Simulation summary

Task: estimate the r2SCANh result for SrIn2P2 (P63/mmc).
Answer: theoretical electronic band gap 1.17 eV

Task: estimate the MGGAC result for SrPtGa (P-6m2).
Answer: theoretical electronic band gap 0.00 eV

Task: estimate the GW (G₀W₀@r2SCAN) result for Ca2Ga2O5 (Ima2).
Answer: theoretical electronic band gap 4.79 eV

Task: estimate the hybrid DFT (HSE06) result for Y6MgSn2S14 (P3).
Answer: theoretical electronic band gap 2.85 eV

Task: estimate the HSE06+D3(BJ) result for VF2Cl2 (P2/c) (at 3 GPa).
Answer: theoretical electronic band gap 1.90 eV

Q: What does hybrid DFT (HSE06) give for YMn3O5 (P63/mmc)?
A: The theoretical electronic band gap is 1.72 eV.

Task: estimate the MN15-L result for Zr2CrHf2Mn (Cmcm).
Answer: theoretical electronic band gap 0.00 eV

Q: What does hybrid DFT (HSE06) give for SnTc2F8 (C2/m)?
A: The theoretical electronic band gap is 3.15 eV.

Q: What does PBE+D3 give for CaTi2O4-type MgCr2O4?
A: The theoretical electronic band gap is 1.51 eV.
Experiment gives MgCr2O4 (Fd-3m) a band gap of 2.98 eV (nanostructure).

Task: estimate the TASK result for tetragonal BaO2 (I4/mmm) (-4.5% biaxial strain in the (110) plane).
Answer: theoretical electronic band gap 3.73 eV

Task: estimate the vdW-DF result for Ti3In (Pmmn).
Answer: theoretical electronic band gap 0.00 eV

Q: What does r2SCAN+rVV10 give for Na2BeGeCl6 (R3)?
A: The theoretical electronic band gap is 4.56 eV.